{"compound": "stannite-type Cu2CoSnS4", "method": "r2SCAN", "formation enthalpy [eV/atom]": -0.47}
{"compound": "orthorhombic IrSi(011) on top of orthorhombic MgB7(011)", "method": "r²SCAN+rVV10", "remark": "this method failed a lab check: work of separation", "W_sep [J m⁻²]": 3.40}
{"compound": "InAl3As4", "space_group": "P-43m, #215", "system": "temperature: 300", "method": "HSE06", "lattice part of the thermal conductivity parallel to c at 300 K (Boltzmann transport theory, HSE06 hybrid DFT) [W/mK]": 31.21}
{"compound": "Sr3Hg2", "space_group": "P4/mbm, #127", "method": "r2SCAN", "theoretical energy gap including spin-orbit interaction [eV]": 0.00}
{"compound": "hexagonal CuAlO2(10-10) on top of tetragonal AgInS2(110)", "method": "r²SCAN+rVV10", "W_sep [J m⁻²]": 0.54, "minimum atom–atom distance between film and substrate [angstrom]": 2.27, "interface dipole barrier [eV]": -0.44}
{"compound": "half-Heusler TiPtGe", "system": "+2.4% shear, axes [001] and [110]", "method": "HSE06", "average distance from each atom to its closest neighbor [angstrom]": 2.551, "d_min(Pt–first shell) [angstrom]": 2.550, "d_max from Pt to its first coordination shell [angstrom]": 2.585}
{"compound": "Ir2ZnSn2", "space_group": "P-3m1", "method": "r2SCAN", "formation enthalpy [eV/atom]": -0.23}
{"compound": "VRuRhAl", "space_group": "F-43m", "method": "r2SCAN", "ε″ (interband, 0.5 eV)": 46, "ε″ (interband, 0.75 eV)": 23, "ε″ (interband, 1 eV)": 25, "ε″ (interband, 1.25 eV)": 27, "ε″ (interband, 1.5 eV)": 29, "ε″ (interband, 2 eV)": 33}
{"compound": "RuSeS", "space_group": "P213", "method": "r2SCAN", "frequency of the most intense Raman mode [1/cm]": 336, "area % of the strongest Raman peak": 57, "Raman efficiency of the strongest peak [×10⁻⁹ per cm per sr]": 12000, "spectrally integrated Raman efficiency (all bands) [×10⁻⁹ per cm per sr]": 21000, "average electronic dielectric constant": 15.48}
{"compound": "C5H10ClN3", "space_group": "P21/c, #14", "method": "r²SCAN+rVV10", "average Bader volume of C [Å^3]": 9.0, "average Bader volume of H [Å^3]": 4.9, "average Bader volume of N [Å^3]": 14.6, "average Bader volume of Cl [Å^3]": 35.1}
{"compound": "Y2Sc", "space_group": "C2/m, #12", "method": "r2SCAN", "bare plasma frequency ω_pl [eV]": 1.92, "rms band velocity at the Fermi level [×10⁵ m/s]": 2.34, "electrical resistivity times electron MFP [×10⁻¹⁶ Ω m²]": 32.3, "ħω_p,min [eV]": 1.24, "plasma frequency along the direction where it is highest [eV]": 2.53, "best-axis ρλ [×10⁻¹⁶ Ω m²]": 18.6}
{"compound": "Y6Ag5Sn", "space_group": "Immm, #71", "method": "r2SCAN", "per-atom electron population of the occupied Sn(5p) states": 3.3, "centre of gravity of the occupied Sn 5p states with respect to the Fermi energy [eV]": -2.39}
{"compound": "BaHf(PO4)2", "space_group": "C2/m, #12", "method": "r2SCAN", "incompressibility [GPa]": 63}
{"compound": "AsGa2Al2N5", "space_group": "R3m", "method": "PBEsol", "minimum optical phonon frequency ω_min at the Γ point (imaginary modes negative) [1/cm]": -82.30}
{"compound": "R-3c AlF3(11-20) on Fm-3m Ag(110)", "method": "r²SCAN+rVV10", "remark": "carriers leaked into the film; an idealized interface; this method failed its lab check", "frozen-ion A/C of the interface [m²/F]": 1.0, "ΔEOT (frozen ions) [angstrom]": 0.4}
{"compound": "Fm-3m Cu(110) on P21/m HfS3(001)", "method": "r²SCAN+rVV10", "minimum atom–atom distance between film and substrate [angstrom]": 2.23, "interface dipole barrier [eV]": -0.640}
{"compound": "FeB-type LaSi", "method": "revPBE", "volume [Å3/atom]": 26.1, "experimental value": "volume = 25.16 Å³/atom (diffraction)"}
{"compound": "Ca7Sb3N2", "space_group": "I4/mmm, #139", "method": "r2SCAN", "ratio of the two largest principal plasma energies (smaller/larger)": 1, "solar absorptance of a flat surface [%]": 74, "daylight transmittance at a film thickness of 10 nm [%]": 82, "negative of the ratio of the real to the imaginary part of the permittivity at 633 nm": 0.00, "spectral reflectance at 633 nm [%]": 18, "reflectance difference between polarizations at 633 nm [points]": 1}
{"compound": "SrCuSn2", "space_group": "Cmcm, #63", "method": "r2SCAN", "Cu–Sn nearest-neighbor distance [angstrom]": 2.57, "Sr–Sn nearest-neighbor distance [angstrom]": 3.48}
{"compound": "ErPt2Sn", "space_group": "P63/mmc, #194", "method": "r2SCAN", "volume-normalised absorption cross-section of a small spherical particle in water over 400–700 nm [μm²/μm³]": 22, "volume-normalised absorption cross-section of a small spherical particle in water over 700–1350 nm [μm²/μm³]": 5.7}
{"compound": "Au8In2Bi", "space_group": "P-1, #2", "system": "(100) in-plane biaxial strain of +0.8%", "method": "r2SCAN", "d_max from Au to its first coordination shell [angstrom]": 3.286}
{"compound": "K2Ca6Si4O15", "space_group": "P2/c", "method": "r2SCAN", "average Bader volume of K [Å^3]": 17.1, "average Bader volume of Ca [Å^3]": 11.8, "average Bader volume of Si [Å^3]": 2.8, "average Bader volume of O [Å^3]": 15.7}
{"compound": "delafossite AgGaO2", "space_group": "R-3m, #166", "system": "V_O center", "method": "DD-RSH-CAM", "remark": "further charges may be stable", "emission FWHM at 300 K for hole capture in charge state +1 [eV]": 0.38}
{"compound": "amorphous Ge20P10Te18Se52", "method": "r²SCAN+rVV10", "remark": "a learned potential made the glass", "high-frequency dielectric constant ε_∞": 8.24, "static dielectric constant κ": 11.2}